compound	space group	system	lab value	theory	remark	result
Ti2Te3Se	Pm	-	-	r2SCAN+rVV10	-	wavelength of the reflectance dip 600 nm; reflectance at the dip 32 %
Cu7Ag	P4/mmm	-	-	DFT-r2SCAN	-	phonon contribution to the Helmholtz free energy (T = 50 K) 29 meV per atom; phonon contribution to the Helmholtz free energy (T = 100 K) 26 meV per atom; phonon contribution to the Helmholtz free energy (T = 200 K) 7 meV per atom; phonon contribution to the Helmholtz free energy (T = 298 K) -24 meV per atom; phonon contribution to the Helmholtz free energy (T = 600 K) -159 meV per atom; phonon contribution to the Helmholtz free energy (T = 1000 K) -398 meV per atom
ZnNiF4	C2/c	-	-	r2SCAN+U	-	electric field gradient V_zz at Zn -3.95 ×10²¹ V/m²; Zn quadrupolar asymmetry parameter η_Q 0.53; absolute value of eQV_zz/h at the zinc nucleus 11.6 MHz; Zn NQR frequency ν_NQR (highest line) 3.33 MHz; electric field gradient V_zz at Ni -0.69 ×10²¹ V/m²; Ni quadrupolar asymmetry parameter η_Q 0.77
RbAgNbBr6	P-31c	-	-	r2SCAN+rVV10	-	electric field gradient V_zz at Nb -15.3 ×10²¹ V/m²; Nb quadrupolar asymmetry parameter η_Q 0.00; absolute value of eQV_zz/h at the niobium nucleus 119 MHz; Nb NQR frequency ν_NQR (highest line) 19.8 MHz; electric field gradient V_zz at Br 17.5 ×10²¹ V/m²; Br quadrupolar asymmetry parameter η_Q 0.39
K2SrP4O12	I-4	-	-	DFT-r2SCAN	-	shear modulus 24 GPa; Young's modulus 55 GPa
Gd3OsO7	Amm2	-	-	DFT-r2SCAN	-	rms displacement of O along the a axis at 298 K 0.078 Å; √⟨u_b²⟩ of O at 298 K 0.097 Å; rms displacement of O along c at 298 K 0.116 Å
LaIn2Ge	P4/mmm	-	-	DFT-r2SCAN	-	absolute value of eQV_zz/h at the indium nucleus 148 MHz; In NQR frequency ν_NQR (highest line) 23.0 MHz; electric field gradient V_zz at Ge 16.2 ×10²¹ V/m²; Ge quadrupolar asymmetry parameter η_Q 0.00; absolute value of eQV_zz/h at the germanium nucleus 76.9 MHz; Ge NQR frequency ν_NQR (highest line) 12.8 MHz
Pd8Au	I4/mmm	-	-	DFT-r2SCAN	-	incompressibility 180 GPa
MgLi2TiS4	I-42m	-	-	r2SCAN-L	-	formation energy from the elements -1.49 eV per atom
K2InSb	Pbcm	-	-	r2SCAN+rVV10	-	abs. cross section per particle volume (small sphere in water, 400–700 nm) 12 μm²/μm³; abs. cross section per particle volume (small sphere in water, 700–1350 nm) 3.0 μm²/μm³
Ca2LaRuO6	Pc	-	-	DFT-r2SCAN	-	elastic tensor component C46 5.9 GPa
SrCuBiAs	P4/nmm	-	-	r2SCAN+rVV10	-	DOS at E_F with SOC 0.49 per eV per atom
Ce2SiO4Te	Pbcm	-	-	r2SCAN+U	-	saturation magnetization 0.18 T
SrCa4O5	C2/m	Li dopant on a Ca site, Wyckoff position 4i (0.4, 0, 0.6), at the chemical potential limit that most favours the defect	-	r2SCAN with HSE06 band edges	-	formation energy at the VBM for charge state +2 1.50 eV; formation energy at the VBM for charge state 0 1.63 eV; formation energy at the VBM for charge state -1 2.52 eV
HfZr3Cl8	R3m	-	-	rVV10	-	C33 43.90 GPa; C44 8.63 GPa; highest Gamma-point phonon wavenumber of the calculated cell 323.5 cm-1; mixing energy relative to ZrCl2 and HfCl2 in the R3m structure -0.089 meV per atom; Poisson's ratio (Voigt–Reuss–Hill average) 0.256
apatite-type Pb5V3O12Cl	-	-	density 6.88 g/cm³ (vanadinite)	DFT-r2SCAN	-	E above hull 0.0 meV per atom; atomization energy per atom 5.08 eV per atom; crystal density 6.86 g/cm³; ΔH_f (incl. SOC) -1.975 eV per atom
ScGe (scandium monogermanide)	Pnma	-	-	DFT-r2SCAN	-	mean atoms-in-molecules (AIM) basin volume for Sc 12.1 Å3; mean atoms-in-molecules (AIM) basin volume for Ge 26.0 Å3
(001) Ca7Zn16GeSb16 surface	C2/m	-	-	DFT-r2SCAN	-	surface ionization potential 4.57 eV
Mg2GeSe3	P-3m1	-	-	DD-r2SCANH with spin-orbit coupling	-	calculated energy band gap 1.67 eV
NbBO4	I41/amd	-	-	DFT-HSE06	-	calculated minimum direct band gap 4.27 eV
Y5Ge3	P63/mcm	-	formation enthalpy -718.4 kJ/mol, or -0.9307 eV/atom (298.15 K)	DFT-r2SCAN	-	formation energy from the elements -0.93 eV per atom
Hf2NiSi2	P4/mbm	-	-	DFT-r2SCAN	-	real dielectric function ε_1(633 nm) 0.33; imaginary relative permittivity (2nk) at 633 nm 23
Nb3MoN6	Pmc21	neutral vacancy on the N sublattice	-	DFT-r2SCAN	-	M_tot(with vacancy) − M_tot(pristine) 0.00 μB
rutile titanium(IV) oxide	P42/mnm	vacancy on the O sublattice	-	DFT-HSE06	further charges may be stable	zero-phonon line energy E_ZPL for capture of a hole by the defect with charge +1 3.12 eV; relaxation energy E_rel (hole capture, initial charge +1) 0.78 eV; average phonon energy ⟨ħω⟩ for hole trapping at a defect of charge +1 81 meV; lower bound to the Huang-Rhys S factor for hole capture at a centre in charge state +1 9.7; classical activation energy for non-radiative capture of a hole by the defect with charge +1 1.75 eV; luminescence band maximum for radiative capture of a hole by the defect with charge +1 2.34 eV
Mg4Ta3NbN8	R-3m	-	-	DFT-r2SCAN	-	real dielectric function ε_1(633 nm) 0.48; imaginary relative permittivity (2nk) at 633 nm 0.72
In4As3P	P-43m	O dopant on a P site	-	r2SCAN+rVV10 with HSE06 band edges	-	(+/0) donor level above the valence band 0.65 eV; (+/0) donor level below the conduction band 0.00 eV
SrReO4	I41/a	-	-	DFT-r2SCAN	-	calculated minimum direct band gap 0.81 eV
Na3Si17	Fd-3m	-	Debye temperature 575 K (type-II clathrate, calorimetric, heat capacity)	rev-vdW-DF2	-	longitudinal sound velocity 7.74 km/s; v_T 4.45 km/s; Debye temperature 541 K
junction between InAs and InAs1−xPx (x = 0.5625) on a (001) InP substrate	-	-	-	HSE06 + spin-orbit coupling	-	ΔE_c (InAs0.4375P0.5625 relative to InAs) 0.273 eV; ΔE_v (InAs relative to InAs0.4375P0.5625) 0.305 eV; calculated energy gap of InAs 0.319 eV; calculated energy gap of InAs0.4375P0.5625 0.896 eV
NaSrGaP2	C2/m	-	-	r2SCAN+rVV10 shifted to the HSE06 gap	-	refractive index along the b axis at 589 nm 3.10; refractive index n at 60° from [100] (λ = 589 nm) 3.16; n (λ = 589 nm, E at 20° to c) 3.27
CuSO4 (cupric sulfate)	Pnma	-	formation enthalpy -769.9 kJ/mol (orthorhombic, 298 K)	DFT-PBEsol	-	formation energy from the elements -1.12 eV per atom
KV10S4	P4/mmm	-	-	DFT-r2SCAN	-	crystal density 4.59 g/cm³; formation energy with respect to competing phases 72 meV per atom; atomization energy per atom 4.63 eV per atom; density of states at the Fermi level 0.75 per eV per atom